We ran DFT-PBEsol on W2P3N (Cm) and found that its volume is 14.3 Å³ per atom. When sudburyite (PdSb) (P63/mmc) is calculated with MACE-MPA-0 (machine-learned potential), the bulk modulus is 101 GPa. When AlB2-type lutetium diboride is calculated with DFT-PBEsol, the phonon-limited resistivity at 300 K is 9.5 μΩ cm. When MnP-type ruthenium monophosphide is calculated with hybrid DFT (HSE06), the largest atomic moment is 0.29 μB, the magnetisation is 0.00 T and the lead of parallel spins over the best other order is -21 meV per magnetic atom. We ran DFT (r2SCAN) on LuIrAs (P-62m) and found that its bulk modulus is 166 GPa. We ran DFT (r2SCAN) on wurtzite gallium monophosphide (-1.5% (0001) biaxial strain) and found that its static dielectric constant is 10.9. As measured, unstrained GaP (zincblende, F-43m) has a static permittivity of 11.1 (298 K). When Pt3PdGeSi3 (Pm) (at 16 GPa) is calculated with optB88-vdW, the density of states within about 0.2 eV of the Fermi level is 0.230 states/eV per atom. When a (1 0 0) slab of HfZrO4 (hafnium zirconate) (I-4m2) (4.0 Å thin film) is calculated with HSE06@PBE, the calculated band gap is 6.33 eV. We ran PET-OMAD-S (machine-learned potential) on wakefieldite (yttrium vanadate) and found that its volume is 13.1 Å³ per atom. Experiment gives it a volume of 13.28 Å³/atom (diffraction). When O3-sodium cobalt oxide (R-3m) (uniaxial [1-100] strain of +0.8%) is calculated with DFT-PBEsol, the energy relative to the unstrained cell is 0.512 meV/atom and the uniaxial stress, positive in tension is 2.289 GPa. When In8P3As5 (Pm) (+1% (001) biaxial strain) is calculated with hybrid DFT (HSE06), the calculated smallest direct gap is 0.620 eV. We ran DFT (r2SCAN) on SrCaSi (Pnma) (gap: HSE06, wavelength: 589, thickness: 500) and found that its calculated Kane energy of the transition across the least direct gap is 2.05 eV. We ran DFT-PBEsol on CsRbBr2 (P4/mmm) and found that its bulk modulus is 13 GPa. When MgCd3Te4 (Cm) is calculated with DFT-PBE, the energy of mixing from CdTe and MgTe in the P63mc structure is 2.071 meV/atom. We ran r²SCAN+rVV10 on KCrO2 (R-3m) and found that its density is 4.33 g/cm³ and its cohesive energy is 4.80 eV/atom. We ran DFT (r2SCAN) on LaNiGe (Pnma) and found that its calculated band gap is 0.00 eV.